Simulation summary

Compound & Space group & Case & Theory & Remark & Result & experiment \\
\hline
Co21W2B6 & Fm-3m, no. 225 & - & DFT-r2SCAN & - & average linear thermal expansivity at T = 300 K 7.8 ppm/°C; mean coefficient of linear thermal expansion from 300 to 1000 K 8.8 ppm/°C; mean linear CTE at 300 K (full QHA) 8.1 ppm/°C; Grüneisen parameter γ at 300 K 1.64; (∂P/∂T)_V at 300 K 6.0 MPa/K; ZPE-induced relative change in equilibrium volume 0.59 % of volume & - \\
In2Au4CaSr & R-3m, no. 166 & - & DFT-r2SCAN & - & ε_1 at 633 nm -12; imaginary part of the relative permittivity at 633 nm 7.7 & - \\
Ba8H2As4O & I4/mmm, no. 139 & - & r²SCAN+rVV10 & - & electron effective mass 0.32 m_e & - \\
SbSe2 & C2/m, no. 12 & - & r²SCAN+rVV10 & - & lattice vibrational free energy at 50 K 21 meV atom⁻¹; lattice vibrational free energy at 100 K 15 meV atom⁻¹; lattice vibrational free energy at 200 K -13 meV atom⁻¹; lattice vibrational free energy at 298 K -51 meV atom⁻¹; lattice vibrational free energy at 600 K -214 meV atom⁻¹; lattice vibrational free energy at 1000 K -489 meV atom⁻¹ & - \\
B5N3PAs & Imm2, no. 44 & at p = 4 GPa & GW (G0W0 from HSE06) & - & computed direct gap E_g,dir 1.554 eV & - \\
CrCaNaH6 & F-43m, no. 216 & - & DFT-r2SCAN & - & E_f -0.36 eV/atom & - \\
Al3LaO6 & C2/c, no. 15 & - & DFT-HSE06 & - & computed widest band gap in the vicinity of the Fermi level 5.740 eV; computed energy gap between occupied and unoccupied states 5.740 eV & - \\
Sn2As2Se5 & P-3m1 & - & r²SCAN+rVV10 & - & 1L electron affinity 4.74 eV; monolayer thickness excluding van der Waals radii 13.54 angstrom; lattice strain on going from bulk to free-standing monolayer -0.3 %; layer-to-layer distance in the crystal 16.29 angstrom; closest interlayer contact distance 3.61 angstrom & - \\
monoclinic NbAlO4 & C2/m, no. 12 & Ta_Al defect, 1 of 6 replaced & DFT-PBEsol & - & total spin moment per cell 1.993 μ_B; maximum local spin moment 0.295 μ_B & - \\
BaTeSe2 & P4mm & +2% biaxial strain in the (001) plane, other dimensions held & DFT-r2SCAN & - & computed band gap 0.00 eV & - \\
InPd2Sm2 & P4/mbm, no. 127 & - & DFT-r2SCAN & metallic, and in good metals electrons carry most of the heat & electron thermal conductivity k_e at 300 K (WF law) 19 W/(m K); K/μ 2.73; v_l 3.79 km/s; speed of sound (transverse waves) 1.88 km/s; average sound speed v_avg 2.11 km/s; Θ_D 221 K; minimum lattice thermal conductivity κ_min 0.52 W/(m K) & - \\
cubic Cs2TeCl6(110)/orthorhombic RbO(001) interface & - & - & r²SCAN+rVV10 & - & ideal work of separation 0.30 J/m²; minimum distance across the interface d_min 3.12 angstrom; interfacial dipole energy 3.75 eV & - \\
Sn2RuNiTa2 & I-42d, no. 122 & - & HSE06 + spin-orbit coupling & - & undoped electrical conductivity over relaxation time along the a axis at 300 K 6.2e-06 ×10¹⁸ per Ω m s; undoped electrical conductivity over relaxation time along the a axis at 600 K 0.010 ×10¹⁸ per Ω m s; undoped electrical conductivity over relaxation time along the a axis at 900 K 0.18 ×10¹⁸ per Ω m s; c-axis electrical conductivity per relaxation time σ/τ of the undoped material at 300 K 4.1e-06 ×10¹⁸ per Ω m s; c-axis electrical conductivity per relaxation time σ/τ of the undoped material at 600 K 0.0059 ×10¹⁸ per Ω m s; c-axis electrical conductivity per relaxation time σ/τ of the undoped material at 900 K 0.090 ×10¹⁸ per Ω m s & - \\
ZnSiAsP & I2_12_12_1, no. 24 & - & r²SCAN + spin-orbit coupling & - & intrinsic S at T = 900 K (DOS scattering model) -206 μV K⁻¹ & - \\
MgVNi6 & P4/mmm & - & DFT-r2SCAN & - & bandwidth of hyperbolic dispersion 0.00 eV; average interband dielectric loss factor ε″ over the 800–2500 nm band 60 & - \\
CsAsCl4 & P2_1, no. 4 & - & r²SCAN+rVV10 shifted to the HSE06 gap & - & long-wavelength limit of the optical refractive index n_∞ 1.85; ion-clamped dielectric constant 3.43; refractive index at 589 nm 1.91; optical birefringence (λ → ∞) 0.204; 589 nm birefringence 0.242; V_d 20 & - \\
AlGa2As3 & P3m1, no. 156 & (0001) biaxial strain, ε = +3.6% & GFN1-xTB (tight binding) & - & lowest Γ-point phonon frequency excluding acoustic modes (imaginary reported as negative) 33.03 cm-1 & - \\
La3CaN4 & Pm-3m, no. 221 & - & DFT-HSE06 & - & computed band gap 0.00 eV & - \\
AlInZn3SeS5 & R3, no. 146 & - & PET-OMat-S (machine-learned potential) & - & E_f -0.79 eV/atom & - \\
PtCu2Y2Ba3O10 & C2/m, no. 12 & neutral Va_O defect, 8j site at (0.02, 0.28, 0.72), O-rich conditions & DFT-r2SCAN & - & energy of formation 3.00 eV & - \\
V2NbTiN4 & P4/mmm, no. 123 & (110) biaxial strain, ε = +2% & DFT-PBEsol & - & mean atomic volume 9.5 Å^3/atom & - \\
WBa3N4 & Pbca, no. 61 & - & DFT-r2SCAN & - & bulk elastic modulus 49 GPa & - \\
AlHg2AgS4 & I-42m, no. 121 & (100) surface plane, t_film = 14.4 Å & DFT (LDA) & - & valence band maximum below the vacuum level 6.27 eV & - \\
SnCu3 & Pm-3m, no. 221 & - & DFT-r2SCAN & - & σ_abs/V for a small spherical nanoparticle in water at λ = 400–700 nm 24 μm²/μm³; σ_abs/V for a small spherical nanoparticle in water at λ = 700–1350 nm 2.3 μm²/μm³ & - \\
W2AgYO8 & C2/m, no. 12 & calculated at 300 K & DFT-r2SCAN & - & a-axis phonon thermal conductivity κ_ph 1.3 W/(m K); lattice thermal conductivity along the b axis 1.2 W/(m K); lattice thermal conductivity along [001] 1.3 W/(m K) & - \\
TlCs2Cl5 & I4mm, no. 107 & - & DFT (LDA) & - & electron effective mass 0.73 m_e & - \\
C17H13BrN4O2S & P-1, no. 2 & - & r²SCAN+rVV10 & - & effective electron mass at 8° to the a* axis 4.5 m_e; electron effective mass at 5° from the b axis 20 m_e & - \\
Y2Ag2Zn15 & R-3m & - & DFT-r2SCAN & - & colour parameter L* 80; CIE a* 1; colour coordinate b* -5; metric chroma C*_ab 5 & - \\
Cr3Si & Pm-3n, no. 223 & - & rev-vdW-DF2 & - & C33 494 GPa; C44 143 GPa; C66 143 GPa & C44 = 129 GPa \\
Rh4LuB4 & I4_1/acd, no. 142 & - & DFT-r2SCAN & - & Im ε_inter at ħω = 3 eV 14; Im ε_inter at ħω = 5 eV 7.9 & - \\
ScInZr2O4 & Cmmm & - & DFT-PBEsol & - & lowest Γ-point phonon frequency excluding acoustic modes (imaginary reported as negative) -111.8 cm-1 & - \\
Li2PtI6 & R-3 & - & r²SCAN+rVV10 & - & energy above the convex hull 0.0 meV atom⁻¹; cohesive energy per atom 2.73 eV/atom; calculated density 5.65 g/cm3; formation energy per atom including spin-orbit coupling -0.706 eV/atom & - \\